With PET-MAD (a learned potential that was trained on r2SCAN), at its own relaxed structure and not DFT's, we obtain for B2 YRh a formation energy per atom of -0.9 eV per atom. Experiment gives it a formation enthalpy of -152.2 kJ/mol (powder, direct synthesis calorimetry at 1473 K).

With GGA-PBEsol, we obtain for PtFePdNi intermetallic (No. 10) a formation energy per atom of 0.0 eV per atom.

With r2SCAN+rVV10, we obtain for C21H16FN (P-1) a formation energy per atom of -0.1 eV per atom.

With r2SCAN+rVV10, we obtain for CsAgHBr₃ (No. 12) a formation energy per atom of -0.9 eV per atom.

With WC, we obtain for Li2ZnSiS2Te2 (C2) a formation energy per atom of -0.7 eV per atom.

With r²SCAN, we obtain for the magnesium mercury cadmium selenide MgHgCd₂Se₄ (No. 121) a formation energy per atom of -0.8 eV per atom.

With r²SCAN, we obtain for the vanadium aluminum hydride V₃AlH (No. 136) a formation energy per atom of -0.3 eV per atom.

Calculations on the lanthanum palladium telluride LaPd₂Te₂ (No. 62) with r²SCAN yield a formation energy per atom of -1.1 eV per atom.

With GGA-PBEsol, we obtain for HfMo₂Si₂C₅ (No. 156) a formation energy per atom of 0.1 eV per atom.

With r²SCAN, we obtain for the hafnium tantalum carbide HfTa₃C₄ (No. 221) a formation energy per atom of -0.8 eV per atom.

Calculations on C11H13BrO (P21) with r2SCAN+rVV10 yield a formation energy per atom of -0.1 eV per atom.

With LDA, we obtain for CsLiCdTeSe (C2221) a formation energy per atom of -1.0 eV per atom.

Calculations on the cesium calcium lead bromide Cs₂CaPbBr₆ (No. 225) with PET-OMAD-S (machine-learned potential) yield a formation energy per atom of -1.7 eV per atom.

With r²SCAN, we obtain for the calcium lead copper fluoride CaPbCu₂F₈ (No. 82) a formation energy per atom of -2.6 eV per atom.

With r²SCAN, we obtain for the strontium plutonium vanadium oxide SrPuV₂O₈ (No. 119) a formation energy per atom of -3.0 eV per atom.

Calculations on Ba₂Ag₄Sn₃Bi intermetallic (No. 115) with GAM yield a formation energy per atom of -0.2 eV per atom.